V_Ge in In2GeSe (I-42d) (at the chemical potential limit most favorable to the defect) was studied in r2SCAN+rVV10 with HSE06 band edges (remark: further charges may be stable), where its defect formation energy E^f for a mid-gap Fermi level equals 1.51 eV.
Hf4SnSiC2 (P-6m2) was studied in DFT (r2SCAN), where its small-sphere absorption in water over the 400–700 nm range equals 14 μm²/μm³ and its small-sphere absorption in water over the 700–1350 nm range equals 6.8 μm²/μm³.
Within DFT (r2SCAN), Ca2Ru2Rh3B4 (Fmmm) is found to have an EFG tensor eigenvalue V_zz for Ca of -3.48 ×10²¹ V/m², a Ca quadrupolar asymmetry parameter η_Q of 0.66, a Ca quadrupolar coupling constant C_Q (absolute value) of 3.43 MHz, a frequency of the uppermost Ca NQR line of 0.701 MHz, an EFG tensor eigenvalue V_zz for Ru of 13.2 ×10²¹ V/m² and a Ru quadrupolar asymmetry parameter η_Q of 0.44.
Within DFT (PBEsol), KMg4Sb3 (R-3m) (biaxial ε_∥ = +2%, (0001) plane) is found to have a lowest zone-center optical phonon frequency (negative if imaginary) of 48.30 cm^-1.
a (001)-oriented stannic oxide surface (Fd-3m) (6.7 Å slab) was studied in DFT (r2SCAN), where its surface ionization potential equals 6.5 eV. As measured, SnO2 (rutile, P42/mnm) has a surface ionisation energy of 8.5 eV.
Within DFT (r2SCAN), platinum contact on beta-phase Ga2O3, Pt(110)/β-Ga2O3(100), with tin on the gallium site at the interface (1.89×10¹⁴ atoms/cm²) (remark: a lone dopant may differ; an idealized interface; this method failed its lab check on Si and Ge) is found to have a −E_seg for a dopant on the Ga site in bulk β-Ga2O3, with E_seg = E(main interface site) − E(bulk) of 1.65 eV, a relative energy of the substitutional impurity on the Ga site in the sixth atomic layer of β-Ga2O3, referenced to the main interface site of 1.41 eV, a ΔE(X_Ga, 4th atomic layer of β-Ga2O3) vs. main interface site of 1.66 eV and a relative energy of the impurity substituting for Ga in the first β-Ga2O3 atomic layer, referenced to the main interface site of 0.00 eV.
LiSrP (P63/mmc) was studied in DFT (r2SCAN), where its convex hull distance ΔE_hull equals 0.0 meV per atom, its atomisation energy per atom equals 3.41 eV/atom and its ρ_calc equals 3.13 g/cm³.
Within HSE06 + spin-orbit coupling, Mg3Hf2TiN6 (C2/m) is found to have an intrinsic Seebeck coefficient along the direction of highest electrical conductivity at 900 K of -395 μV K⁻¹, a zero-doping Seebeck coefficient at 900 K in the second most conductive principal direction of -265 μV K⁻¹ and an undoped Seebeck coefficient along the third-best conducting direction at 900 K of -321 μV K⁻¹.
The 3d core orbital of niobium in C14 NbCo2 (P63/mmc) (reference: niobium, in space group 229) was studied in DFT (r2SCAN), where its E_B referred to the Fermi level equals 202.80 eV, its shift in binding energy equals 0.50 eV, its core-level shift in the initial-state approximation equals 0.57 eV and its final-state part of the XPS binding energy shift equals -0.07 eV.
Ga4GeSb2Se (I-42m) was studied in r2SCAN+rVV10, where its V/N equals 26 Å^3/atom.
Mn7F16 (R-3) was studied in r2SCAN+U, where its shear modulus equals 25.8 GPa, its E-modulus equals 69.0 GPa, its Poisson ratio (ν) equals 0.34, its ρ_calc equals 3.64 g/cm³, its bulk modulus (K) equals 69.9 GPa and its universal anisotropic index equals 0.44.
Within r2SCAN+rVV10, a chemically disordered alloy of HfxZr1−xS3 (x = 0.9) (P21/m) is found to have a heat of mixing of 0.0 meV per atom, a mixing enthalpy interaction parameter of 0.001 eV per shared site, a ρ_calc of 5.39 g/cm³ and a relative volume deviation from Vegard's law of 0.0 %.
Within r2SCAN+rVV10, BaLa5P6 (C2/m) is found to have a Drude plasma energy ħΩ_p of 2.47 eV, a √⟨v_F²⟩ of 3.13 ×10⁵ m/s, a ρ·λ of 27.5 ×10⁻¹⁶ Ω m², a lowest Drude plasma frequency of 2.36 eV, a largest principal plasma frequency of 2.57 eV and a product of resistivity and electron mean free path along the most favourable axis of 25.3 ×10⁻¹⁶ Ω m².
Within DFT (r2SCAN), La3BiO7 (Cmcm) is found to have an electron polaron coupling constant α of 2.55, an electron polaron binding energy E_p of 145 meV, a polaronic electron mass of 1.4 m0, a Fröhlich coupling constant α for holes of 4.49, a polaron binding energy E_p (holes) of 268 meV and an average LO phonon energy of 55 meV.
Within DFT (r2SCAN), Sc3Ag2In3 (P-62m) is found to have a Sc–Ag nearest-neighbor distance of 2.88 Å and an Ag–In nearest-neighbor distance of 2.93 Å.
alpha-lead(IV) oxide (uniaxial ε_[100] = +1%, ε_⊥ = 0) was studied in DFT (r2SCAN), where its lowest zone-center optical phonon frequency (negative if imaginary) equals 82.00 cm^-1.